Computed values

With DFT-r2SCAN, we obtain for SrCu4Au8 (I4/mmm) an E_above_hull of 5 meV/atom, a cohesion energy of 3.69 eV per atom, a total density of states (TDOS) at E_F of 0.25 per eV per atom, an unenhanced Sommerfeld coefficient γ of 7.5 mJ/(mol K²), a density of 14.4 g/cc and a spin-orbit-corrected formation energy per atom of -0.248 eV per atom.
With r2SCAN+U, we obtain for monoclinic Mn2Ti3O8 (C2/m, no. 12) a phonon entropy at 100 K of 52 J/(mol K), a phonon entropy at 200 K of 150 J/(mol K), a phonon entropy at 298 K of 238 J/(mol K), a phonon entropy at 600 K of 432 J/(mol K) and a phonon entropy at 1000 K of 589 J/(mol K).
Calculations on MoPtNi6 (Fmmm) with PBEsol+DMFT yield a γ_el of 24.568 mJ/(mol K²).
Calculations on rhombohedral MnSO3 (R-3, no. 148) with r2SCAN+U yield a constant-volume heat capacity at 50 K of 16.0 J/(mol K), a constant-volume heat capacity at 100 K of 43.0 J/(mol K), a constant-volume heat capacity at 200 K of 73.0 J/(mol K), a constant-volume heat capacity at 298 K of 90.0 J/(mol K), a constant-volume heat capacity at 600 K of 112.0 J/(mol K) and a constant-volume heat capacity at 1000 K of 119.5 J/(mol K).
Calculations on orthorhombic Ir3Ni4 (Imm2, no. 44) with PBEsol+DMFT yield a γ_el of 35.504 mJ/(mol K²).
Calculations on AlB2-type CrB2 (P6/mmm, no. 191) (shear strain of +0.75% between the [1-100] and [11-20] directions) with PBEsol+DMFT yield a γ_el of 18.672 mJ/(mol K²). Experimentally, unstrained CrB2 (P6/mmm) has a Sommerfeld coefficient of 13.59 mJ/(mol K²).
With DFT-r2SCAN, we obtain for La2Ru3Zn (R-3m) an E_above_hull of 44 meV/atom, a cohesion energy of 4.94 eV per atom, a total density of states (TDOS) at E_F of 0.53 per eV per atom, an unenhanced Sommerfeld coefficient γ of 7.50 mJ/(mol K²) and a density of 9.43 g/cc.
With DFT-PBEsol, we obtain for tetragonal RuAl2 (I4/mmm, no. 139) a lowest zone-center optical phonon frequency (negative if imaginary) of 252.3 cm^-1, a direction-averaged CLTE at 300 K of 8.092 10⁻⁶/K, a CTE perpendicular to c at 300 K of 6.491 10⁻⁶/K, a linear thermal expansivity along c at 300 K of 11.29 10⁻⁶/K, an average Grüneisen parameter at 300 K of 1.668 and a heat capacity C_p at 300 K of 65.22 J/(mol K). Experiment gives RuAl2 (orthorhombic TiSi2 type, Fddd) a heat capacity of 62.01 J/(mol K) (ceramic, 300 K, laser flash).